DFT results

Crystal & Space group & System & Functional & Remark & Result & lab value \\
\hline
perovskite KTaO$_3$ & - & - & PBEsol, harmonic & - & PBEsol frequency of the lowest zone-center optical mode (imaginary given as negative) 56 1/cm; GGA-PBEsol frequency of the top Gamma-point phonon excluding the LO shift 527 1/cm; lowest cell-doubling zone-boundary phonon frequency from PBEsol (imaginary frequencies given as negative) 52 1/cm; PBEsol minimum phonon frequency ω$_{min}$ (negative if imaginary, otherwise set to 0) 0 1/cm; upper edge of the PBEsol phonon spectrum 916 1/cm; ⟨ω$_{ph}$⟩ from PBEsol 312 1/cm & highest zone-centre phonon 546 cm⁻¹ (single crystal, 300 K, hyper-Raman scattering) \\
C$_{14}$H$_9$Cu$_2$N$_5$S$_2$ & P2$_1$ & - & r2SCAN+rVV10 & - & average Bader charge of Cu 0.71 e; average Bader charge of C 0.28 e; average Bader charge of N -1.34 e; average Bader charge of H 0.13 e; average Bader charge of S 0.12 e & - \\
VPtAl & P6$_3$/mmc & spins alternating (0001) planes & r2SCAN & doubtful: this method may have relaxed the cell to another structure than the given one & net magnetic moment μ 0.02 μ_B/atom & - \\
Ba6AuAs2P & P21/c & - & r2SCAN+rVV10 & - & E above hull 91 meV/atom; cohesive energy E$_c$ 3.75 eV/atom; D$_{calc}$ 5.00 g cm⁻³; heat of formation with spin-orbit effects included -1.065 eV/atom & - \\
Lu$_3$AlO$_6$ & R-3 & - & r2SCAN & - & V$_{zz}$(Lu) -13.9 ×10²¹ V/m²; η of the EFG at Lu 0.22; magnitude of e²qQ/h at the Lu site 1177 MHz; highest NQR transition frequency for Lu 251 MHz & - \\
BaPt$_4$B$_4$ & I4/m & - & r2SCAN & - & avg. Bader vol. (Ba) 22.4 Å3; avg. Bader vol. (Pt) 19.0 Å3; avg. Bader vol. (B) 7.3 Å3 & - \\
TaWReC$_2$N & Amm2 & - & r2SCAN & - & bulk modulus 397 GPa & - \\
C$_{16}$H$_{12}$CdO$_5$ & P2/c & - & r2SCAN+rVV10 & - & electron effective mass m$_e$* along the b direction 1.7 m_0; effective mass of electrons along the crystallographic c axis 3.8 m_0 & - \\
BaZn$_2$Si$_2$O$_7$ & Cmcm & at 300 K & r2SCAN & - & phonon frequency at which cumulative κ$_{lat}$ reaches 50% of the total 50 1/cm; phonon frequency at which cumulative κ$_{lat}$ reaches 90% of the total 140 1/cm & - \\
BaSrMgP$_2$ & Cmc2$_1$ & free holes & HSE06 + spin-orbit coupling & - & Seebeck coefficient S at T = 300 K and doping concentration 1e+18 cm⁻³ 473 μV K⁻¹; Seebeck coefficient S at T = 300 K and doping concentration 1e+19 cm⁻³ 288 μV K⁻¹; Seebeck coefficient S at T = 300 K and doping concentration 1e+20 cm⁻³ 151 μV K⁻¹; Seebeck coefficient S at T = 300 K and doping concentration 1e+21 cm⁻³ 52 μV K⁻¹ & - \\
ThFe3Co2 & P6/mmm & - & r2SCAN+rVV10 & - & E$_{form}$ -0.04 eV/atom & - \\
Ca$_2$Ir$_2$GaSi & P4mm & - & LDA & - & cell volume per atom 19.3 Å3/atom & - \\
LaZnFeSnO6 & Pc & - & HSE06 & - & size of the largest magnetic moment inside any iron atomic sphere 3.94 μ_B; size of the largest magnetic moment inside any oxygen atomic sphere 0.14 μ_B & - \\
beta-Si$_3$N$_4$ & - & (B$_\text{Si}$–O$_\text{i}$) defect complex & HSE06 & the host may rearrange around B_Si–O_i(-3); B_Si–O_i can rearrange into a lower defect; shallow levels aren't counted & most negative stable charge state -3 e & - \\
C$_{15}$H$_{20}$N$_2$O$_3$ & Cc & - & r2SCAN+rVV10 & - & E above hull 134 meV/atom; cohesive energy E$_c$ 4.76 eV/atom; D$_{calc}$ 1.35 g cm⁻³ & - \\
Ti$_2$WSn & Cmcm & +0.75% shear strain between [010] and [001] & PET-OMat-S (machine-learned potential) & - & E$_{strained}$ − E$_{unstrained}$ 0.166 meV/atom; shearing stress 0.408 GPa & - \\